First-principles data

r²SCAN gives Zr2HfB6 [No. 191] (remark: metallic, and in good metals electrons carry most of the heat) an electronic thermal conductivity κe at 300 K estimated using the Wiedemann-Franz law of 140 W/(m K), a ratio of bulk modulus to shear modulus of 1.02, a longitudinal speed of sound of 8.59 km/s, a transverse sound velocity of 5.60 km/s, a Debye velocity of 6.14 km/s, a Debye temp. of 844 K and a minimal lattice thermal conductivity (k_min) of 2.3 W/(m K). r²SCAN predicts that CuLaP [No. 194] (remark: metallic, and in good metals electrons carry most of the heat) has an electronic thermal conductivity κe at 300 K estimated using the Wiedemann-Franz law of 13 W/(m K), a ratio of bulk modulus to shear modulus of 1.51, a longitudinal speed of sound of 5.46 km/s, a transverse sound velocity of 3.24 km/s, a Debye velocity of 3.58 km/s, a Debye temp. of 393 K and a minimal lattice thermal conductivity (k_min) of 0.90 W/(m K). r²SCAN gives BaCr2As2 [I4/mmm] (remark: metallic, and in good metals electrons carry most of the heat) an electronic thermal conductivity at 300 K from the Wiedemann–Franz law (PBEsol) of 11 W/(m K), a ratio of bulk modulus to shear modulus of 1.82, a longitudinal speed of sound of 4.07 km/s, a transverse sound velocity of 2.29 km/s, a Debye velocity of 2.55 km/s, a Debye temp. of 268 K and a minimal lattice thermal conductivity (k_min) of 0.60 W/(m K). In the lab, it shows a Debye temperature of 268 K (ThCr2Si2 type tetragonal, calorimetric, specific heat). r²SCAN gives InCuSm [No. 189] (remark: metallic, and in good metals electrons carry most of the heat) an electronic thermal conductivity κe at 300 K estimated using the Wiedemann-Franz law of 19 W/(m K), a ratio of bulk modulus to shear modulus of 2.78, a longitudinal speed of sound of 3.74 km/s, a transverse sound velocity of 1.84 km/s, a Debye velocity of 2.07 km/s, a Debye temp. of 221 K and a minimal lattice thermal conductivity (k_min) of 0.53 W/(m K). r²SCAN predicts that TiP2 [Pnma] (remark: metallic, and in good metals electrons carry most of the heat) has an electronic thermal conductivity κe at 300 K estimated using the Wiedemann-Franz law of 15 W/(m K), a ratio of bulk modulus to shear modulus of 1.43, a longitudinal speed of sound of 7.86 km/s, a transverse sound velocity of 4.73 km/s, a Debye velocity of 5.23 km/s, a Debye temp. of 642 K and a minimal lattice thermal conductivity (k_min) of 1.6 W/(m K). r²SCAN predicts that Sn2MgY [No. 123] (remark: metallic, and in good metals electrons carry most of the heat) has an electronic thermal conductivity at 300 K from the Wiedemann–Franz law (PBEsol) of 44 W/(m K), a ratio of bulk modulus to shear modulus of 2.60, a longitudinal speed of sound of 3.93 km/s, a transverse sound velocity of 1.98 km/s, a Debye velocity of 2.22 km/s, a Debye temp. of 227 K and a minimal lattice thermal conductivity (k_min) of 0.52 W/(m K). r²SCAN predicts that Cu6Ca2P5 [No. 139] (remark: metallic, and in good metals electrons carry most of the heat) has an electronic thermal conductivity κe at 300 K estimated using the Wiedemann-Franz law of 19 W/(m K), a ratio of bulk modulus to shear modulus of 1.93, a longitudinal speed of sound of 5.85 km/s, a transverse sound velocity of 3.24 km/s, a Debye velocity of 3.61 km/s, a Debye temp. of 436 K and a minimal lattice thermal conductivity (k_min) of 1.1 W/(m K). When it is measured, the Debye temperature is 265 K (from the heat capacity's T³ term, on a polycrystal). r²SCAN predicts that In2ScS4 [No. 74] (T = 300 K) (remark: metallic, and in good metals electrons carry most of the heat; the lattice part leaves out scattering by electrons, so may be too high) has an electronic thermal conductivity κe at 300 K estimated using the Wiedemann-Franz law of 4.5 W/(m K), a lattice contribution to the thermal conductivity of 1.6 W/(m K), a κ_lat without phonon-isotope scattering of 1.6 W/(m K), a lattice contribution to the thermal conductivity with 100 nm grains of 1.3 W/(m K), a lattice thermal diffusivity (D_lat) of 0.95 mm²/s, a constant-volume heat capacity of 1.65 MJ/(m³ K) and a specific-heat-weighted anharmonic phonon linewidth in percent of frequency of 4.3. r²SCAN predicts that WTa [No. 11] (remark: metallic, and in good metals electrons carry most of the heat) has an electronic thermal conductivity κe at 300 K estimated using the Wiedemann-Franz law of 87 W/(m K), a ratio of bulk modulus to shear modulus of 3.25, a longitudinal speed of sound of 4.48 km/s, a transverse sound velocity of 2.09 km/s, a Debye velocity of 2.35 km/s, a Debye temp. of 274 K and a minimal lattice thermal conductivity (k_min) of 0.73 W/(m K). r²SCAN gives Dy4Ir7Ge6 [Im-3m] (remark: metallic, and in good metals electrons carry most of the heat) an electronic thermal conductivity κe at 300 K estimated using the Wiedemann-Franz law of 17 W/(m K), a ratio of bulk modulus to shear modulus of 1.65, a longitudinal speed of sound of 4.77 km/s, a transverse sound velocity of 2.76 km/s, a Debye velocity of 3.07 km/s, a Debye temp. of 354 K and a minimal lattice thermal conductivity (k_min) of 0.86 W/(m K). r²SCAN gives tetragonal tungsten disilicide [No. 139] (T = 300 K) (remark: metallic, and in good metals electrons carry most of the heat; the lattice part leaves out scattering by electrons, so may be too high) an electronic thermal conductivity κe at 300 K estimated using the Wiedemann-Franz law of 71 W/(m K), an a-axis phonon thermal conductivity κph of 26 W/(m K), a κL along b of 26 W/(m K) and a κL along c of 37 W/(m K). In the lab, it shows a thermal conductivity of 45 W/(m K) (tetragonal) and a thermal conductivity of 46 W/(m K) (298 K). r²SCAN gives HfZrSi2 [Amm2] (remark: metallic, and in good metals electrons carry most of the heat) an electronic thermal conductivity κe at 300 K estimated using the Wiedemann-Franz law of 57 W/(m K), a ratio of bulk modulus to shear modulus of 1.55, a longitudinal speed of sound of 6.07 km/s, a transverse sound velocity of 3.58 km/s, a Debye velocity of 3.96 km/s, a Debye temp. of 457 K and a minimal lattice thermal conductivity (k_min) of 1.1 W/(m K). r²SCAN predicts that Pt5MgP [No. 123] (remark: metallic, and in good metals electrons carry most of the heat) has an electronic thermal conductivity κe at 300 K estimated using the Wiedemann-Franz law of 49 W/(m K), a ratio of bulk modulus to shear modulus of 2.67, a longitudinal speed of sound of 4.51 km/s, a transverse sound velocity of 2.26 km/s, a Debye velocity of 2.53 km/s, a Debye temp. of 304 K and a minimal lattice thermal conductivity (k_min) of 0.82 W/(m K). r²SCAN predicts that PtPdScY [No. 38] (remark: metallic, and in good metals electrons carry most of the heat) has an electronic thermal conductivity κe at 300 K estimated using the Wiedemann-Franz law of 35 W/(m K), a ratio of bulk modulus to shear modulus of 3.24, a longitudinal speed of sound of 4.14 km/s, a transverse sound velocity of 1.93 km/s, a Debye velocity of 2.18 km/s, a Debye temp. of 237 K and a minimal lattice thermal conductivity (k_min) of 0.60 W/(m K). r²SCAN gives Zn3Sc4Si [No. 166] (remark: metallic, and in good metals electrons carry most of the heat) an electronic thermal conductivity κe at 300 K estimated using the Wiedemann-Franz law of 21 W/(m K), a ratio of bulk modulus to shear modulus of 1.75, a longitudinal speed of sound of 5.73 km/s, a transverse sound velocity of 3.26 km/s, a Debye velocity of 3.63 km/s, a Debye temp. of 411 K and a minimal lattice thermal conductivity (k_min) of 0.99 W/(m K). r²SCAN predicts that AgCu7 [No. 225] (remark: metallic, and in good metals electrons carry most of the heat) has an electronic thermal conductivity κe at 300 K estimated using the Wiedemann-Franz law of 340 W/(m K), a ratio of bulk modulus to shear modulus of 3.39, a longitudinal speed of sound of 4.75 km/s, a transverse sound velocity of 2.19 km/s, a Debye velocity of 2.46 km/s, a Debye temp. of 318 K and a minimal lattice thermal conductivity (k_min) of 0.96 W/(m K). r²SCAN gives Zn4CuNi3 [No. 139] (remark: metallic, and in good metals electrons carry most of the heat) an electronic thermal conductivity κe at 300 K estimated using the Wiedemann-Franz law of 140 W/(m K), a ratio of bulk modulus to shear modulus of 2.46, a longitudinal speed of sound of 5.29 km/s, a transverse sound velocity of 2.72 km/s, a Debye velocity of 3.04 km/s, a Debye temp. of 398 K and a minimal lattice thermal conductivity (k_min) of 1.2 W/(m K). r²SCAN gives lanthanum hexaboride (LaB6) [No. 221] (remark: metallic, and in good metals electrons carry most of the heat) an electronic thermal conductivity κe at 300 K estimated using the Wiedemann-Franz law of 100 W/(m K), a ratio of bulk modulus to shear modulus of 1.29, a longitudinal speed of sound of 8.82 km/s, a transverse sound velocity of 5.44 km/s, a Debye velocity of 6.00 km/s, a Debye temp. of 823 K and a minimal lattice thermal conductivity (k_min) of 2.3 W/(m K). When LaB6 (Pm-3m) is measured, the Debye temperature is 491 K (single crystal, overall value for both sublattices, single-crystal X-ray diffraction). r²SCAN predicts that Sc4As3Te [No. 65] (remark: metallic, and in good metals electrons carry most of the heat) has an electronic thermal conductivity κe at 300 K estimated using the Wiedemann-Franz law of 39 W/(m K), a ratio of bulk modulus to shear modulus of 1.48, a longitudinal speed of sound of 5.66 km/s, a transverse sound velocity of 3.37 km/s, a Debye velocity of 3.73 km/s, a Debye temp. of 399 K and a minimal lattice thermal conductivity (k_min) of 0.89 W/(m K).